Simulation summary

Calculations on CrIr3 [Pm-3m] with r2SCAN+SOC yield a net magnetization of 0.34 Bohr magnetons per atom.
Calculations on CuNi15V4 [P4/mmm, tetragonal] with DFT-r2SCAN yield an electric field gradient Vzz at Cu of 0.79 ×10²¹ V/m², a quadrupole asymmetry parameter for copper of 0.00, a Cu quadrupolar coupling magnitude of 4.23 MHz and a highest ν_NQR(Cu) of 2.11 MHz.
With DFT-r2SCAN, we obtain for Nb4VMo [P-3m1] a width of the photon-energy range with hyperbolic dispersion of 0.00 eV and a mean imaginary dielectric constant ε₂ due to interband transitions at wavelengths of 800 to 2500 nm of 42.
Calculations on Ge12Si4Sn [Fd-3m, cubic] with DFT-HSE06 yield a theoretical minimum direct energy gap of 1.41 eV, a theoretical band-gap energy (incl. SOC) of 1.32 eV, a ρ of 4.12 g/cc and an energy relative to competing phases of 74 meV/atom.
With r2SCAN+rVV10, we obtain for Br4Cs2Yb [I4/mmm, tetragonal] a hull distance of 8 meV/atom, a crystal binding energy relative to isolated atoms of 3.53 eV/atom, a ρ of 4.48 g/cc and an E_form (SOC) of -2.118 eV/atom.
In experiments on AgGaO2 (Pna21), the volume is 13.59 Å³/atom (293 K, diffraction). With DFT-r2SCAN, we obtain for alpha-AgGaO2 [R-3m] a mean atomic volume of 12.0 Å³/atom.
With SevenNet-l3i5 (machine-learned potential), we obtain for BaGeTeO6 [P-6c2] a GH of 41.71 GPa, a Hill Young's modulus EH of 108.4 GPa, a c11 of 195.8 GPa, a c12 of 93.68 GPa, a c13 of 42.22 GPa and a c33 of 113.4 GPa.
Calculations on PtY4Zn [F-43m, cubic] with DFT-r2SCAN yield a shortest Y–Pt distance of 2.83 Å, a dNN(Zn–Zn) of 3.03 Å and a shortest Y–Zn distance of 3.25 Å.
Calculations on Li6TeO6 [R-3] (at 300 K) with DFT-r2SCAN yield an upper cut-off frequency enclosing 50% of the integrated spectral thermal conductivity κ(ω) for 100 nm grains of 79 cm^-1 and an upper cut-off frequency enclosing 90% of the integrated spectral thermal conductivity κ(ω) for 100 nm grains of 332 cm^-1.
Calculations on F9Ga2In [P321, trigonal] with DFT-r2SCAN yield an In-projected ⟨ωph⟩ of 184 cm^-1, a Ga-projected ⟨ωph⟩ of 261 cm^-1 and a F-projected ⟨ωph⟩ of 319 cm^-1.
Calculations on AuScSi [P-6m2, hexagonal] with r2SCAN with spin–orbit coupling (remark: The undoped crystal's own electrons and holes change the coefficient by 10 μV/K or more up to 10²⁰ per cm³ at 300 K, up to 10²⁰ at 600 K and up to 10²⁰ at 900 K, and the second set's often at heavier doping and lower temperature too. Those values, of which some even have their sign reversed, hang on the overlap, and on giving electrons and holes the same relaxation time. r2SCAN can close a real gap. HSE06 gives these bands no gap) yield an undoped thermopower S at 300 K with relaxation time inversely proportional to the DOS of 59 uV/K, an undoped thermopower S at 600 K with relaxation time inversely proportional to the DOS of 89 uV/K and an undoped thermopower S at 900 K with relaxation time inversely proportional to the DOS of 71 uV/K.
Calculations on Ge4SSe2Te [I-42m, tetragonal] with DFT-PBEsol yield a density of electronic states g(E) within roughly 0.2 eV on either side of the Fermi level of 0.441 states/eV per atom.